Computed values

Fm-3m KCl(110) on P21/c Ba2TiO4(10-1) by r2SCAN+rVV10 with HSE06 band edges → barrier height for holes going from KCl to Ba$_{2}$TiO$_{4}$ -0.838 eV, barrier height for electrons going from Ba$_{2}$TiO$_{4}$ to KCl -0.00891 eV
wurtz-kesterite SnZnLi$_{2}$Se$_{4}$ by r2SCAN+rVV10 → average volume per atom 24.4 Å^3/atom; vs measured: volume = 24.45 Å³/atom (296 K, diffraction)
SnMg$_{6}$O$_{8}$ in Fm$\bar{3}$m, #225, interstitial oxygen by hybrid DFT (HSE06) (remark: The perfect crystal gains by a distortion that a defect or a carrier set off in another calculation, so it is probably unstable at 0 K, and these numbers are for the undistorted form) → E(2+/0) - E$_{VBM}$ 0.56 eV, E$_{CBM}$ - E(2+/0) 5.01 eV, acceptor ionization energy (0/1-) 4.35 eV, E$_{CBM}$ - E(0/1-) 1.23 eV, E(1-/2-) - E$_{VBM}$ 4.57 eV, E$_{CBM}$ - E(1-/2-) 1.00 eV
Ti$_{2}$N$_{2}$S in I4/mmm, #139 by PET-OMAD-S (machine-learned potential) → lowest zone-center optical phonon frequency (negative if imaginary) 77.11 cm-1
CdBa$_{2}$Si$_{2}$O$_{7}$ in P$\bar{4}$2$_{1}$m, #113 by DFT (r2SCAN) → per-atom electron population of the occupied Ba(5p) states 5.9, mean energy of the filled barium 5p states measured from the valence band edge -10.24 eV, per-atom electron population of the occupied Cd(4d) states 9.9, mean energy of the filled cadmium 4d states measured from the valence band edge -6.09 eV, per-atom electron population of the occupied Si(3p) states 0.9, mean energy of the filled silicon 3p states measured from the valence band edge -3.65 eV
Ti2Rh4Ni2B in I4/mmm by PBEsol+DMFT → maximum dynamically screened moment of a d shell in the paramagnetic state 0.133 Bohr magnetons, maximum instantaneous local moment of a d shell 1.554 Bohr magnetons, mass enhancement factor 1.343
Mg$_{17}$Sr$_{2}$ in P6$_{3}$/mmc, #194, T/K = 300 by DFT (r2SCAN) → cubic anharmonicity of the forces at classical thermal amplitudes as a percentage of the harmonic term 19, four-phonon percentage of the total scattering rate of heat-carrying phonons 5, off-diagonal contribution to lattice thermal conductivity in percent 15
AmP in Fm$\bar{3}$m, #225, (0 0 1) facet, film thickness 11.2 Å by DFT-PBEsol → avg. NN distance r$_{NN}$ 2.790 angstrom, film thickness t from the outermost nuclear positions 8.392 angstrom, shortest interatomic distance 2.786 angstrom
SnFeF$_{6}$ in C2/m, #12 by r2SCAN+U → per-atom electron population of the occupied Fe(3d) states 6.1, mean energy of the filled iron 3d states measured from the valence band edge -3.33 eV, per-atom electron population of the occupied Sn(5s) states 0.5, mean energy of the filled tin 5s states measured from the valence band edge -9.50 eV, per-atom electron population of the occupied Sn(5p) states 0.6, mean energy of the filled tin 5p states measured from the valence band edge -6.86 eV
Ba2ScGaO5 in Imma, at 300 K by DFT (r2SCAN) → lattice contribution to the thermal conductivity 3.2 W m⁻¹ K⁻¹, phonon thermal conductivity of the isotopically pure crystal 3.2 W m⁻¹ K⁻¹, phonon thermal conductivity for a grain size of 100 nm 2.4 W m⁻¹ K⁻¹, thermal diffusivity of the lattice 1.4 mm²/s, constant-volume volumetric heat capacity ρc_v 2.25 MJ/(m³ K), specific-heat-weighted anharmonic phonon linewidth in percent of frequency 3.3
Pt$_{9}$TiHf$_{2}$ in P4/mmm, #123 by DFT (r2SCAN) → intraband plasma frequency 1.97 eV, v$_{F}$,rms 4.13 ×10⁵ m/s, electrical resistivity times electron MFP 68.8 ×10⁻¹⁶ Ω m², minimum plasma frequency 1.73 eV, largest principal plasma frequency 2.09 eV, resistivity–mean free path product along the best axis 66.4 ×10⁻¹⁶ Ω m²
CdSr$_{2}$Br$_{6}$ in P2$_{1}$/c, #14 by r2SCAN+rVV10 → average volume per atom 30.2 Å^3/atom
ZrYN$_{2}$ in P4/mmm, #123 by MACE-MPA-0 (machine-learned potential) → lowest zone-center optical phonon frequency (negative if imaginary) 178.2 cm-1
NaCN$_{2}$H in Pbcm, #57 by r2SCAN+rVV10 → bulk modulus B$_{0}$ 34 GPa
Mg2ScSn in P4/mmm by PET-OMat-S (machine-learned potential) → second-order elastic constant C$_{44}$ 44.45 GPa, Hill-averaged Poisson ratio 0.194, v$_{L}$ (polycrystal) 5.152 km s⁻¹, polycrystalline transverse sound velocity 3.174 km s⁻¹, θ$_{D}$ from the mean sound velocity 372.7 K
Ga$_{9}$Rh$_{2}$Sr in P6/mmm, #191 by DFT (r2SCAN) → formation energy -0.46 eV/atom